Simulation summary

[DFT-PBEsol] cubic AlSb, under biaxial strain of +0.5% in the (001) plane: polycrystalline shear modulus in the Voigt-Reuss-Hill approximation = 29.14 GPa, isotropic Young's modulus in the Voigt–Reuss–Hill (VRH) scheme = 73.85 GPa, strain energy = 0.330 meV/atom, avg. in-plane stress (+ = tension) = 0.396 GPa, isotropic Poisson ratio (VRH) = 0.267 [measured: unstrained AlSb (F-43m): shear modulus 31.9 GPa, Poisson's ratio 0.268 (isotropic average of measured elastic constants); unstrained AlSb (zincblende, F-43m): Young's modulus 79.4 GPa (isotropic polycrystal average)]
[DFT-PBE] HfZn4SiO8 in I-4 (remark: doubtful): hole effective mass (harmonic mean over directions) = 3.499 m_0
[DFT-r2SCAN] Be22Hf6Li in Fm-3m: total magnetic moment per atom = 0.0 μB per atom
[DFT (LDA)] LiI in Fm-3m, +1.5% biaxial strain in the (001) plane: volume = 25 Å^3/atom [measured: unstrained LiI (Fm-3m): volume 27.00 Å³/atom (diffraction)]
[vdW-DF] antifluorite Li2Te in Fm-3m, uniaxially strained by +1.2% along [111]: electron effective mass m* = 0.27 m_0
[DFT-PBE] ZnCa2N2 in I4/mmm: volume = 16 Å^3/atom [measured: volume 16.26 Å³/atom (diffraction)]
[DFT-PBEsol] BN in F-43m, uniaxially strained by +2.4% along [110]: lowest q = 0 optical phonon frequency ν_opt (minus sign if imaginary) = 989.2 1/cm, isotropic average of the lattice thermal conductivity tensor at room temperature = 772.9 W/(m K), direction-averaged lattice contribution to the thermal conductivity at room temperature with every element isotopically pure = 1623 W/(m K) [measured: unstrained BN (cubic, F-43m): thermal conductivity 6 W/(cm K) (300 K)]
[DFT-PBEsol] MoTa2H2 in C2: total magnetic moment per atom = 0.0 μB per atom